Task: estimate the PBEsol result for cubic ZrBaO$_3$ (initial space group Amm2).
Answer: shear modulus (Hill average) 98.98 GPa, Young's modulus (Hill average) 246.9 GPa, elastic constant C11 322.6 GPa, elastic constant C12 83.19 GPa and elastic constant C44 87.15 GPa
Experimentally, ZrBaO3 (Pm-3m) has a shear modulus of 97.2 GPa (polycrystal, 96% dense, 298 K) and a Young's modulus of 243 GPa.

Q: What does PBEsol give for ordered PbTe$_{0.5}$S$_{0.5}$ [P4/mmm, tetragonal]?
A: The shear modulus (Hill average) is 28.58 GPa, the Young's modulus (Hill average) is 72.38 GPa, the highest zone-centre vibration of the computed cell is 113.7 cm⁻¹, the Poisson's ratio (Hill average) is 0.267, the longitudinal speed of sound in a polycrystal is 3.346 km/s and the transverse speed of sound in a polycrystal is 1.888 km/s.

Q: What does PET-OMat-S (machine-learned potential) give for VZr2N3 [P-3m1]?
A: The shear modulus (Hill average) is 125.1 GPa, the Young's modulus (Hill average) is 318.8 GPa, the elastic constant C11 is 377.6 GPa, the elastic constant C12 is 143.8 GPa, the elastic constant C13 is 174.2 GPa and the elastic constant C33 is 380.5 GPa.

Task: estimate the PBEsol result for Hg$_2$MgTe$_3$ [I$\bar{4}$m2, tetragonal].
Answer: shear modulus (Hill average) 12.89 GPa, Young's modulus (Hill average) 34.88 GPa, elastic constant C11 62.72 GPa, elastic constant C12 23.76 GPa, elastic constant C13 34.12 GPa and elastic constant C33 47.83 GPa

Q: What does PBEsol give for lonsdaleite Ge (relaxed from the hexagonal diamond structure)?
A: The shear modulus (Hill average) is 46.32 GPa, the Young's modulus (Hill average) is 112.8 GPa, the elastic constant C11 is 133.7 GPa, the elastic constant C12 is 37.86 GPa, the elastic constant C13 is 24.82 GPa and the elastic constant C33 is 155.7 GPa.
Measurements on Ge (Fd-3m) find a shear modulus of 54.8 GPa and a Young's modulus of 141 GPa (orientation average).

Task: estimate the MACE-MPA-0 (machine-learned potential) result for NbTa$_2$CN$_2$ [Pm, monoclinic].
Answer: shear modulus (Hill average) 83.10 GPa and Young's modulus (Hill average) 226.2 GPa

Task: estimate the PET-OMAD-S (machine-learned potential) result for InNaSe$_2$ [R$\bar{3}$m, rhombohedral].
Answer: shear modulus (Hill average) 22.99 GPa, Young's modulus (Hill average) 58.02 GPa, elastic constant C11 81.35 GPa, elastic constant C12 30.30 GPa, elastic constant C13 23.66 GPa and elastic constant C33 55.81 GPa

Q: What does PET-OMAD-S (machine-learned potential) give for Al$_2$ScN$_3$ [I$\bar{4}$m2, tetragonal]?
A: The shear modulus (Hill average) is 71.08 GPa, the Young's modulus (Hill average) is 187.8 GPa, the elastic constant C11 is 318.0 GPa, the elastic constant C12 is 66.87 GPa, the elastic constant C13 is 144.2 GPa and the elastic constant C33 is 229.9 GPa.

Task: estimate the LDA result for Al$_2$GaP$_2$Sb [P3m1, trigonal].
Answer: shear modulus (Hill average) 43.64 GPa, Young's modulus (Hill average) 109.8 GPa, elastic constant C11 142.3 GPa, elastic constant C12 46.61 GPa and elastic constant C13 37.35 GPa

Task: estimate the PET-OMAD-S (machine-learned potential) result for KBrF4 [I4/mcm].
Answer: shear modulus (Hill average) 9.61 GPa, Young's modulus (Hill average) 24.84 GPa, elastic constant C11 28.51 GPa, elastic constant C12 18.40 GPa, elastic constant C13 12.56 GPa and elastic constant C33 36.03 GPa

Task: estimate the PBEsol result for zircon-type LuPO$_4$ (at 12 GPa).
Answer: shear modulus (Hill average) 76.46 GPa, Young's modulus (Hill average) 205.4 GPa, elastic constant C11 412.4 GPa, elastic constant C12 68.24 GPa and elastic constant C13 142.5 GPa
Experimentally, LuPO4 (I41/amd) at ambient pressure has a shear modulus of 73.3 GPa (Hill average of elastic constants measured by Brillouin scattering), a Young's modulus of 192.1 GPa (Hill average of elastic constants measured by Brillouin scattering), a C11 of 320 GPa (Brillouin scattering), a C12 of 36 GPa (Brillouin scattering) and a C13 of 115 GPa (Brillouin scattering).

Q: What does PBEsol give for ordered ZnS$_{0.5}$Te$_{0.5}$ [P3m1, trigonal] (+1% biaxial strain parallel to (0001))?
A: The shear modulus (Hill average) is 26.24 GPa, the Young's modulus (Hill average) is 68.22 GPa, the elastic constant C11 is 91.80 GPa, the elastic constant C12 is 40.04 GPa and the elastic constant C13 is 33.40 GPa.

Q: What does PBEsol give for ScLuO$_3$ [P3m1, trigonal]?
A: The shear modulus (Hill average) is 39.63 GPa, the Young's modulus (Hill average) is 110.4 GPa, the elastic constant C11 is 288.4 GPa, the elastic constant C12 is 170.7 GPa and the elastic constant C13 is 117.4 GPa.

Q: What does PET-OMAD-S (machine-learned potential) give for AlAg$_2$Li [Fm$\bar{3}$m, cubic]?
A: The shear modulus (Hill average) is 32.92 GPa, the Young's modulus (Hill average) is 86.80 GPa, the elastic constant C11 is 97.67 GPa, the elastic constant C12 is 70.49 GPa, the elastic constant C44 is 58.67 GPa and the Poisson's ratio (Hill average) is 0.318.

Task: estimate the PET-OMat-S (machine-learned potential) result for AgCuGa [P3m1].
Answer: shear modulus (Hill average) 20.61 GPa, Young's modulus (Hill average) 57.50 GPa, elastic constant C11 114.3 GPa, elastic constant C12 81.57 GPa, elastic constant C13 70.95 GPa and elastic constant C33 146.6 GPa

Task: estimate the PET-OMAD-S (machine-learned potential) result for TaMo [P4/nmm].
Answer: shear modulus (Hill average) 69.00 GPa, Young's modulus (Hill average) 187.1 GPa, elastic constant C11 345.1 GPa, elastic constant C12 157.3 GPa, elastic constant C13 155.7 GPa and elastic constant C33 319.6 GPa

Task: estimate the PBEsol result for ordered Cd$_{0.5}$Hg$_{0.5}$Te [P3m1, trigonal].
Answer: shear modulus (Hill average) 13.29 GPa, Young's modulus (Hill average) 36.04 GPa, elastic constant C11 60.63 GPa, elastic constant C12 35.41 GPa, elastic constant C13 28.03 GPa and elastic constant C33 70.81 GPa

Q: What does PBE give for Hf$_3$SiO$_8$ [P$\bar{4}$3m, cubic]?
A: The shear modulus (Hill average) is 90.02 GPa, the Young's modulus (Hill average) is 239.5 GPa, the elastic constant C11 is 385.9 GPa, the elastic constant C12 is 160.3 GPa and the elastic constant C44 is 77.37 GPa.

Task: estimate the PET-OMat-S (machine-learned potential) result for Zn$_2$MgSSe$_2$ [I$\bar{4}$m2, tetragonal].
Answer: shear modulus (Hill average) 23.51 GPa, Young's modulus (Hill average) 61.77 GPa, elastic constant C11 94.67 GPa, elastic constant C12 25.07 GPa, elastic constant C13 45.14 GPa and elastic constant C33 77.88 GPa

Task: estimate the MACE-MPA-0 (machine-learned potential) result for wurtzite AlSb [P6$_3$mc, hexagonal].
Answer: shear modulus (Hill average) 24.27 GPa, Young's modulus (Hill average) 62.92 GPa, elastic constant C11 85.84 GPa, elastic constant C12 39.18 GPa, elastic constant C13 30.78 GPa and elastic constant C33 90.81 GPa
In experiments on AlSb (F-43m), the shear modulus is 31.9 GPa. In experiments on AlSb (zincblende, F-43m), the Young's modulus is 79.4 GPa (isotropic polycrystal average).

Q: What does PET-OMAD-S (machine-learned potential) give for NaSnN [P63mc]?
A: The shear modulus (Hill average) is 40.61 GPa, the Young's modulus (Hill average) is 98.28 GPa, the elastic constant C11 is 162.6 GPa, the elastic constant C12 is 37.62 GPa, the elastic constant C13 is 9.36 GPa and the elastic constant C33 is 95.93 GPa.

Q: What does PET-OMAD-S (machine-learned potential) give for Al$_4$PN$_3$ [P$\bar{4}$3m, cubic]?
A: The shear modulus (Hill average) is 72.81 GPa, the Young's modulus (Hill average) is 189.3 GPa, the highest zone-centre vibration of the computed cell is 567.0 cm⁻¹, the energy of mixing from AlP and AlN in the F-43m structure is 262.8 meV/atom, the Poisson's ratio (Hill average) is 0.300 and the Vickers hardness (empirical estimate) is 10.99 GPa.

Q: What does PET-MAD-S 1.6 (machine-learned potential) give for OsZr [Pm$\bar{3}$m, cubic]?
A: The shear modulus (Hill average) is 75.07 GPa, the Young's modulus (Hill average) is 196.8 GPa, the elastic constant C11 is 327.0 GPa, the elastic constant C12 is 96.94 GPa, the elastic constant C44 is 56.03 GPa and the Poisson's ratio (Hill average) is 0.311.

Task: estimate the PET-OMAD-S (machine-learned potential) result for ScHf$_3$N$_4$ [Pm$\bar{3}$m, cubic].
Answer: shear modulus (Hill average) 168.1 GPa, Young's modulus (Hill average) 409.5 GPa, highest zone-centre vibration of the computed cell 525.1 cm⁻¹, energy of mixing from HfN and ScN in the Fm-3m structure -54.15 meV/atom, Poisson's ratio (Hill average) 0.218 and longitudinal speed of sound in a polycrystal 6.307 km/s

Q: What does PET-OMAD-S (machine-learned potential) give for SnRhMgLi [F$\bar{4}$3m, cubic]?
A: The shear modulus (Hill average) is 42.46 GPa, the Young's modulus (Hill average) is 110.3 GPa, the elastic constant C11 is 117.7 GPa, the elastic constant C12 is 78.56 GPa, the elastic constant C44 is 70.89 GPa and the Poisson's ratio (Hill average) is 0.299.

Task: estimate the MACE-MPA-0 (machine-learned potential) result for Mg$_6$TeSe$_5$ [P31m, trigonal].
Answer: shear modulus (Hill average) 16.89 GPa, Young's modulus (Hill average) 45.04 GPa, highest zone-centre vibration of the computed cell 265.5 cm⁻¹, energy of mixing from MgTe and MgSe in the P63mc structure 6.133 meV/atom, Poisson's ratio (Hill average) 0.333 and longitudinal speed of sound in a polycrystal 4.539 km/s

Q: What does MACE-MPA-0 (machine-learned potential) give for Ni$_3$CoSiGe$_3$ [Pm, monoclinic]?
A: The shear modulus (Hill average) is 64.51 GPa, the Young's modulus (Hill average) is 168.2 GPa, the Poisson's ratio (Hill average) is 0.304, the longitudinal speed of sound in a polycrystal is 5.490 km/s, the transverse speed of sound in a polycrystal is 2.915 km/s and the elastic Debye temperature is 410.9 K.

Q: What does PET-OMat-S (machine-learned potential) give for Mo$_2$TiNb [Cmmm, orthorhombic]?
A: The shear modulus (Hill average) is 41.33 GPa, the Young's modulus (Hill average) is 115.5 GPa, the Poisson's ratio (Hill average) is 0.397, the longitudinal speed of sound in a polycrystal is 5.376 km/s, the transverse speed of sound in a polycrystal is 2.219 km/s and the elastic Debye temperature is 293.9 K.

Q: What does PBEsol give for zinc-blende BeS?
A: The shear modulus (Hill average) is 66.28 GPa, the Young's modulus (Hill average) is 162.1 GPa, the elastic constant C11 is 160.7 GPa, the elastic constant C12 is 66.07 GPa and the elastic constant C44 is 83.05 GPa.

Q: What does PET-OMAD-S (machine-learned potential) give for wolframite TaInO$_4$?
A: The shear modulus (Hill average) is 68.48 GPa, the Young's modulus (Hill average) is 181.8 GPa, the Poisson's ratio (Hill average) is 0.327, the longitudinal speed of sound in a polycrystal is 5.690 km/s, the transverse speed of sound in a polycrystal is 2.883 km/s and the elastic Debye temperature is 419.3 K.

Task: estimate the SevenNet-0 (machine-learned potential) result for InGaO3 [R3c].
Answer: shear modulus (Hill average) 59.21 GPa, Young's modulus (Hill average) 157.3 GPa, elastic constant C11 277.9 GPa, elastic constant C12 140.9 GPa, elastic constant C13 92.75 GPa and elastic constant C33 200.3 GPa

Q: What does LDA give for B$_2$NP [Cm, monoclinic]?
A: The shear modulus (Hill average) is 105.4 GPa, the Young's modulus (Hill average) is 268.1 GPa, the Poisson's ratio (Hill average) is 0.272, the longitudinal speed of sound in a polycrystal is 10.78 km/s, the transverse speed of sound in a polycrystal is 6.032 km/s and the elastic Debye temperature is 942.4 K.